Calculated properties

Mn3Ir [P63/mmc] was studied in r2SCAN, where its bulk modulus B equals 136 GPa.
ZnSnF6 [Fm-3m] was studied in r2SCAN, where its convex hull distance ΔE_hull equals 22 meV atom⁻¹, its cohesive energy equals 3.92 eV/atom, its D_calc equals 3.94 g/cm³ and its spin-orbit-corrected formation energy per atom equals -2.663 eV/atom.
In experiments on Na3Ca2BiO6 (Fddd), the volume is 13.41 Å³/atom (294 K, diffraction). Within PBEsol, Na3Ca2BiO6 [#70] is found to have a cell volume per atom of 13.4 A^3/atom.
CoGe [Pnma] was studied in r2SCAN, where its net magnetization equals 0.00 μB/atom.
La3Zn2Sn2 [#71] was studied in PBEsol, where its Debye temperature derived from elastic moduli equals 222.4 K.
When VAu2 (Cmcm) is measured, the volume is 15.93 Å³/atom (diffraction). VAu2 [#71] was studied in r2SCAN, where its cell volume per atom equals 16.7 A^3/atom.
Within r²SCAN+rVV10 with HSE06 band edges, a tetragonal Ta3B2(111)/tetragonal CuBS2(110) Schottky contact (remark: this method failed a lab check: a barrier's change between two metals on one substrate) is found to have a Schottky barrier height for electrons of 1.19 eV and a Schottky barrier height for holes of 1.55 eV.
Within r²SCAN+rVV10, Sc2Te3 [C2/m] (at 600 K) is found to have an upper cut-off frequency enclosing 50% of the integrated spectral thermal conductivity κ(ω) for 100 nm grains of 45 cm^-1 and an upper cut-off frequency enclosing 90% of the integrated spectral thermal conductivity κ(ω) for 100 nm grains of 119 cm^-1.
Within r²SCAN+U+rVV10, Tl2PbMnCl8 [#10] is found to have a density of states at the Fermi level with spin-orbit coupling of 0.27 per eV per atom.
NiOF3 [#2] was studied in r²SCAN+U+rVV10 shifted to the HSE06 gap, where its index of refraction at 47° to the a-axis for a wavelength of 589 nm equals 1.78, its real part of the refractive index at 589 nm with the electric field 30° off the b axis equals 1.85 and its refractive index (589 nm, 43° from c) equals 2.92.
Bi3PS3(010) surface [#11] (t_film = 10.2 Å) was studied in PBEsol, where its mean NN distance equals 2.636 Å, its film thickness (nucleus to nucleus) equals 8.092 Å and its minimum interatomic distance equals 2.483 Å.
BaMgBe2(BO3)2F2 [#165] was studied in r2SCAN, where its electron effective mass m* equals 0.55 mₑ.
Ni3Zn3Si [#166] (at the lattice parameters of Ni3Zn3Ga) was studied in PBEsol, where its maximum spin magnetic moment on a single atom equals 0.000 Bohr magnetons.
Within r²SCAN+U shifted to the HSE06 gap, ZnCoF5 [#15] is found to have an absorption threshold for vertical transitions at α = 1 μm⁻¹ of 4.15 eV, a computed blueshift of the absorption onset from the bandgap of 0.25 eV, an absorption threshold for vertical transitions at α = 10 μm⁻¹ of 4.82 eV, a linear absorption coefficient (direct transitions, 589 nm) of 0.00 per μm and a limiting efficiency of a 0.5-micrometre-thick solar cell based on the direct absorption spectrum of 0.0 %.
Hf3Zr2Rh2 [#12] was studied in r2SCAN, where its ρλ product along the least favorable axis equals 24.5 ×10⁻¹⁶ Ω m².
Within HSE06, Sc3SnS6 [#148] is found to have a computed Eg of 0.77 eV.